Simulation summary

When Al2PSb [Cm, #8] is calculated with HSE, the volume is 24.5 Å³ per atom. When Rb4AuBr2Cl [P2/m, #10] is calculated with r²SCAN, the volume is 40.3 Å³ per atom. We ran r2SCAN+U on MgMnCm2O6 [P21/c, #14] and found that its volume is 11.4 Å³ per atom. We ran r²SCAN on Ca2Pd7ZnP3 [I-4m2, #119] and found that its volume is 16.7 Å³ per atom. We ran r²SCAN on Rb3Au3Zn4 [P-3m1] and found that its volume is 30.1 Å³ per atom. When CoIrZn [I4mm] is calculated with r²SCAN, the volume is 12.8 Å³ per atom. We ran AM05 on NaYbS2 [R-3m, #166] and found that its volume is 21.9 Å³ per atom. As measured, it has a volume of 21.68 Å³/atom (293 K, diffraction). We ran SevenNet-l3i5 (machine-learned potential) on K2PdS3 [C2/m] and found that its volume is 24.0 Å³ per atom. When K2CaZnP2 [Ibam, #72] is calculated with r2SCAN+rVV10, the volume is 26.1 Å³ per atom. When brownmillerite Ba2In2O5 (ε_biax = +2% in the (001) plane) is calculated with r²SCAN, the volume is 17.4 Å³ per atom. Experimentally, unstrained Ba2In2O5 (Ima2) has a volume of 16.97 Å³/atom (diffraction). When Ba12Au6In [Im-3] is calculated with r²SCAN, the volume is 41.0 Å³ per atom. We ran r²SCAN on TaNbN2 [P-6m2, #187] and found that its volume is 10.8 Å³ per atom.